DFT results

formula, space group, system, method, remark, result, lab value
Ca2Ir5SnSi2, "P4/mbm, no. 127", -, r²SCAN, -, states at Fermi level with spin-orbit coupling 0.23 per eV per atom, -
alpha-PbO, -, -, r²SCAN+SOC, -, undoped Seebeck coefficient (900 K) -531 μV/K, -
Cu2MoS4, P-42m, "S vacancy, in the growth that favours it most", r²SCAN+rVV10 with HSE06 band edges, -, formation energy with Fermi level in mid gap 2.69 eV, -
MgZr9In2, "P4/mmm, no. 123", -, r²SCAN, -, states at the Fermi level 0.92 per eV per atom, -
Bi2SnSe4, "R-3m, no. 166", hole-type charge carriers, HSE06+SOC, -, Seebeck coefficient at 900 K (doping 1e+18 per cm³) 36 μV/K; Seebeck coefficient at 900 K (doping 1e+19 per cm³) 105 μV/K; Seebeck coefficient at 900 K (doping 1e+20 per cm³) 300 μV/K; Seebeck coefficient at 900 K (doping 1e+21 per cm³) 152 μV/K, -
La2CuRuO6, C2/m, -, r²SCAN, -, log moment slope with log volume 0.06; hydrostatic bulk modulus 136 GPa, -
Pb2CrO5, "C2/m, no. 12", -, r²SCAN, -, energy above hull 0.0 meV/atom; cohesive energy 4.59 eV/atom; density 6.98 g/cm³; formation energy with spin-orbit coupling -1.595 eV/atom, "density = 7.01 g/cm³ (phoenicochroite), formation enthalpy = -1172 kJ/mol (298.15 K, acid solution calorimetry)"
ordered AgIn0.5Al0.5Se2, "I-4, no. 82", temperature: 300, Boltzmann equation in PBEsol, -, "mean lattice thermal conductivity at 300 K by the Boltzmann equation in PBEsol 0.88 W/(m K); lattice thermal conductivity in its worst direction at 300 K by the Boltzmann equation in PBEsol 0.81 W/(m K); ratio of the best direction's lattice thermal conductivity to the worst's at 300 K by the Boltzmann equation in PBEsol 1.13; mean width of the phonons, as a share of their frequency, at 300 K by the Boltzmann equation in PBEsol 5.25 %; share of the lattice thermal conductivity that is tunnelling between modes at 300 K by the Boltzmann equation in PBEsol 11.44 %", -
Ti2VGe, "P4/mmm, no. 123", -, r²SCAN, -, log moment slope with log volume 3.46; hydrostatic bulk modulus 122 GPa, -
La2GeS5, P21/c, at 600 K, r²SCAN, -, cubic forces at classical thermal displacements percent of harmonic 25; four phonon percent of heat carrying phonons scattering 10; tunnelling percent of conductivity 28, -
FeCoAlSi, "F-43m, no. 216", -, r²SCAN, -, nearest neighbours (Co–Al) 2.40 Å; nearest neighbours (Fe–Al) 2.40 Å; nearest neighbours (Fe–Si) 2.40 Å, -
BaS2, C2/c, -, r²SCAN+SOC, -, valence spin splitting 0.00 meV; valence spin splitting coefficient α 0.00 eV Å; conduction spin splitting 0.00 meV; conduction spin splitting coefficient α 0.00 eV Å, -
Ba2Sr3Sb3, "P63/mcm, no. 193", -, r²SCAN+rVV10, -, magnetisation 0.034 T; spin polarisation at Fermi level -4 %, -
V2AlN, P63/mmc, (20-21) surface, PBEsol, -, surface energy 2.2 J/m², -
B6Sb, "R-3m, no. 166", "neutral B vacancy defect, Wyck. 18h, x/a = 0.14, y/b = 0.86, z/c = 0.53, B-rich chemical potentials", r²SCAN, -, unrelaxed formation energy 4.78 eV; change of net moment 1 μB, -
stibnite Sb2S3, Pnma, on the r2SCAN+rVV10 structure, r²SCAN0, -, calculated band gap 2.6 eV, band gap = 1.7 eV (antimonite)
Ti2Ni4Ga3, "C2/m, no. 12", -, r²SCAN, -, mean Bader basin volume (Ti) 9.9 Å³; mean Bader basin volume (Ni) 13.8 Å³; mean Bader basin volume (Ga) 14.1 Å³, -
Ba2AgIn4Sn3, P-4m2, -, r²SCAN, -, mean Bader charge (Ba) 1.30 e; mean Bader charge (Ag) -0.60 e; mean Bader charge (In) -0.08 e; mean Bader charge (Sn) -0.56 e, -
Hg, "P6/mmm, no. 191", -, r²SCAN, -, reflectance (450 nm) 63 %; reflectance (550 nm) 56 %; reflectance (633 nm) 54 %; reflectance (650 nm) 53 %, -
Li2B4O7, "I41cd, no. 110", -, r²SCAN+D4, -, bulk modulus 43 GPa, -
TbCuSnS3, "P21/m, no. 11", -, HSE06, 4f levels left out, calculated band gap 2.0 eV, -
Ti(0001) on top of ReB2(10−10), -, -, r²SCAN+rVV10, -, spacing 1.68 Å, -
BaFe2Se3, "Pnma, no. 62", -, optB86b-vdW, -, volume 23 Å³ per atom, "volume = 25.21 Å³/atom (300 K, diffraction)"
CaSeO4, "I41/a, no. 88", O vacancy defect, HSE06, further charges may be stable, transition level above valence band (+2/0) 1.70 eV; transition level below conduction band (+2/0) 4.08 eV, -